Calculations on Na8S3O (Pm-3m) with PET-OMAD-S (machine-learned potential) yield a Voigt–Reuss–Hill shear modulus of 17.28 GPa, an E_Hill of 43.75 GPa, a highest phonon frequency at q = 0 for the cell used in the calculation of 263.5 cm^-1, a ΔE_mix vs. Fm-3m Na2O and Fm-3m Na2S of 44.25 meV per atom, a Hill-averaged Poisson ratio of 0.266 and a longitudinal sound speed in the polycrystalline material of 5.226 km s⁻¹.
With PET-OMat-S+D3(BJ) (machine-learned potential), we obtain for Mg3HgS3Se (No. 6) a Voigt–Reuss–Hill shear modulus of 15.95 GPa, an E_Hill of 43.65 GPa, a Hill-averaged Poisson ratio of 0.369, a longitudinal sound speed in the polycrystalline material of 4.437 km s⁻¹, a transverse wave speed cT in a polycrystalline solid of 2.024 km s⁻¹ and an elastic Debye temperature θD of 235.7 K.
Calculations on CaCuSe2 (No. 123) with SevenNet-l3i5 (machine-learned potential) yield a Voigt–Reuss–Hill shear modulus of 13.54 GPa, an E_Hill of 37.16 GPa, an elastic stiffness coefficient c11 of 113.7 GPa, an elastic stiffness coefficient c12 of 65.15 GPa, an elastic stiffness coefficient c13 of 15.46 GPa and an elastic stiffness coefficient c33 of 60.45 GPa.
Calculations on GaIn2P3 (P3m1) with DFT-PBEsol yield a Voigt–Reuss–Hill shear modulus of 36.56 GPa, an E_Hill of 93.55 GPa, an elastic stiffness coefficient c11 of 124.0 GPa, an elastic stiffness coefficient c12 of 44.91 GPa and an elastic stiffness coefficient c13 of 39.37 GPa.
Calculations on HfPdPb (No. 216) with DFT-PBEsol yield a Voigt–Reuss–Hill shear modulus of 53.45 GPa, an E_Hill of 140.6 GPa, an elastic stiffness coefficient c11 of 185.5 GPa, an elastic stiffness coefficient c12 of 96.96 GPa and an elastic stiffness coefficient c44 of 60.64 GPa.
Calculations on AgAl (No. 166) with PET-OMAD-S (machine-learned potential) yield a Voigt–Reuss–Hill shear modulus of 31.59 GPa, an E_Hill of 85.49 GPa, an elastic stiffness coefficient c11 of 129.0 GPa, an elastic stiffness coefficient c12 of 77.60 GPa, an elastic stiffness coefficient c13 of 71.26 GPa and an elastic stiffness coefficient c33 of 181.6 GPa.
Calculations on antifluorite K2S with DFT-PBEsol yield a Voigt–Reuss–Hill shear modulus of 10.15 GPa, an E_Hill of 26.18 GPa, an elastic stiffness coefficient c11 of 36.79 GPa, an elastic stiffness coefficient c12 of 12.77 GPa and an elastic stiffness coefficient c44 of 9.07 GPa.
With DFT-PBEsol, we obtain for 2H-SiC (P63mc) a Voigt–Reuss–Hill shear modulus of 185.3 GPa, an E_Hill of 434.9 GPa, an elastic stiffness coefficient c11 of 504.4 GPa, an elastic stiffness coefficient c12 of 109.9 GPa and an elastic stiffness coefficient c13 of 55.50 GPa. Experiment gives SiC (phase not stated) a Young's modulus of 420 GPa (ceramic). Experiment gives SiC (α, P63mc) a shear modulus of 177 GPa (ceramic, sintered).
With PBE+D3(BJ), we obtain for GeSiC2 (No. 187) (+2.25% [11-20]/[0001] shear strain) a Voigt–Reuss–Hill shear modulus of 53.53 GPa, an E_Hill of 133.3 GPa, a ΔE vs. the undeformed cell of 0.202 meV per atom, a tangential stress of 0.198 GPa and a Hill-averaged Poisson ratio of 0.245.
With MACE-MPA-0 (machine-learned potential), we obtain for La3ScN (Pm-3m) a Voigt–Reuss–Hill shear modulus of 29.99 GPa, an E_Hill of 74.79 GPa, an elastic stiffness coefficient c11 of 79.05 GPa, an elastic stiffness coefficient c12 of 34.39 GPa, an elastic stiffness coefficient c44 of 36.53 GPa and a Hill-averaged Poisson ratio of 0.247.
Calculations on InGaAs2 (No. 156) with DFT-PBEsol yield a Voigt–Reuss–Hill shear modulus of 31.16 GPa, an E_Hill of 79.75 GPa, an elastic stiffness coefficient c11 of 103.0 GPa, an elastic stiffness coefficient c12 of 41.92 GPa, an elastic stiffness coefficient c13 of 31.20 GPa and an elastic stiffness coefficient c33 of 129.5 GPa.
With DFT-PBE, we obtain for gamma-Ge3N4 (Fd-3m) a Voigt–Reuss–Hill shear modulus of 157.7 GPa, an E_Hill of 379.3 GPa, an elastic stiffness coefficient c11 of 347.0 GPa, an elastic stiffness coefficient c12 of 145.1 GPa and an elastic stiffness coefficient c44 of 212.7 GPa. Experimentally, Ge3N4 (Fd-3m) has a shear modulus of 141 GPa (γ, spinel, nanoindentation).
With MACE-MPA-0 (machine-learned potential), we obtain for W3Ni (Pm-3m) a Voigt–Reuss–Hill shear modulus of 74.50 GPa, an E_Hill of 205.7 GPa, an elastic stiffness coefficient c11 of 349.3 GPa, an elastic stiffness coefficient c12 of 254.8 GPa, an elastic stiffness coefficient c44 of 101.0 GPa and a Hill-averaged Poisson ratio of 0.380.
Calculations on InGaPAs (Pmm2) with DFT-PBEsol yield a Voigt–Reuss–Hill shear modulus of 36.40 GPa, an E_Hill of 92.63 GPa, a Hill-averaged Poisson ratio of 0.272, a longitudinal sound speed in the polycrystalline material of 4.808 km s⁻¹, a transverse wave speed cT in a polycrystalline solid of 2.689 km s⁻¹ and an elastic Debye temperature θD of 309.2 K.
With PET-OMAD-S (machine-learned potential), we obtain for BeZnS2 (No. 115) a Voigt–Reuss–Hill shear modulus of 45.75 GPa, an E_Hill of 116.2 GPa, an elastic stiffness coefficient c11 of 151.6 GPa, an elastic stiffness coefficient c12 of 33.19 GPa, an elastic stiffness coefficient c13 of 64.71 GPa and an elastic stiffness coefficient c33 of 128.2 GPa.
With SevenNet-l3i5 (machine-learned potential), we obtain for GaAlSb2 (No. 21) (remark: doubtful: the cell is unstable against strain in DFT) a Voigt–Reuss–Hill shear modulus of 19.42 GPa, an E_Hill of 51.82 GPa, a Hill-averaged Poisson ratio of 0.334, a longitudinal sound speed in the polycrystalline material of 3.640 km s⁻¹, a transverse wave speed cT in a polycrystalline solid of 1.816 km s⁻¹ and an elastic Debye temperature θD of 210.3 K.
Calculations on rock-salt BaO (at 3 gigapascals) with DFT (LDA) yield a Voigt–Reuss–Hill shear modulus of 42.58 GPa, an E_Hill of 111.9 GPa, an elastic stiffness coefficient c11 of 184.4 GPa, an elastic stiffness coefficient c12 of 57.76 GPa and an elastic stiffness coefficient c44 of 32.48 GPa. As measured, BaO (Fm-3m) at ambient pressure has a shear modulus of 36.7 GPa, a C11 of 125.7 GPa (single crystal, 293 K, ultrasonic) and a C44 of 34 GPa (single crystal, single-crystal ultrasonics). As measured, BaO (rock salt, Fm-3m) at ambient pressure has a C12 of 50.03 GPa (298 K).
Calculations on cubic ScN with CHGNet 0.3.0 (machine-learned potential) yield a Voigt–Reuss–Hill shear modulus of 66.87 GPa, an E_Hill of 177.5 GPa, an elastic stiffness coefficient c11 of 240.6 GPa, an elastic stiffness coefficient c12 of 136.7 GPa, an elastic stiffness coefficient c44 of 79.16 GPa and a Hill-averaged Poisson ratio of 0.327.
Calculations on KNbO2 (No. 194) with PET-OMAD-S (machine-learned potential) yield a Voigt–Reuss–Hill shear modulus of 88.06 GPa, an E_Hill of 219.1 GPa, an elastic stiffness coefficient c11 of 295.5 GPa, an elastic stiffness coefficient c12 of 105.1 GPa, an elastic stiffness coefficient c13 of 50.18 GPa and an elastic stiffness coefficient c33 of 286.2 GPa.
With DFT (LDA), we obtain for BeH2 (No. 136) a Voigt–Reuss–Hill shear modulus of 70.87 GPa, an E_Hill of 168.5 GPa, an elastic stiffness coefficient c11 of 138.6 GPa, an elastic stiffness coefficient c12 of 62.77 GPa and an elastic stiffness coefficient c13 of 40.44 GPa.
With PET-OMAD-S (machine-learned potential), we obtain for RbLuTe2 (R-3m) a Voigt–Reuss–Hill shear modulus of 15.12 GPa, an E_Hill of 38.52 GPa, an elastic stiffness coefficient c11 of 46.05 GPa, an elastic stiffness coefficient c12 of 16.25 GPa, an elastic stiffness coefficient c13 of 20.10 GPa and an elastic stiffness coefficient c33 of 52.19 GPa.
Calculations on hafnon (HfSiO4) with DFT-PBEsol yield a Voigt–Reuss–Hill shear modulus of 109.2 GPa, an E_Hill of 282.9 GPa, an elastic stiffness coefficient c11 of 433.4 GPa, an elastic stiffness coefficient c12 of 70.39 GPa and an elastic stiffness coefficient c13 of 151.0 GPa. As measured, it has a Young's modulus of 297 GPa (powder, nanoindentation).
With DFT-PBEsol, we obtain for Na4HF3 (Pm-3m) a Voigt–Reuss–Hill shear modulus of 28.70 GPa, an E_Hill of 70.31 GPa, a highest phonon frequency at q = 0 for the cell used in the calculation of 788.7 cm^-1, a ΔE_mix vs. Fm-3m NaF and Fm-3m NaH of 3.891 meV per atom, a Hill-averaged Poisson ratio of 0.225 and a longitudinal sound speed in the polycrystalline material of 5.730 km s⁻¹.
Calculations on orthorhombic SiS2 (No. 72) (+1.2% uniaxial strain parallel to [100]) with PBE+D3(BJ) yield a Voigt–Reuss–Hill shear modulus of 7.87 GPa, an E_Hill of 20.47 GPa, a ΔE vs. the undeformed cell of 0.017 meV per atom, a stress along the uniaxial loading direction (positive for tension) of 0.072 GPa and a Hill-averaged Poisson ratio of 0.300.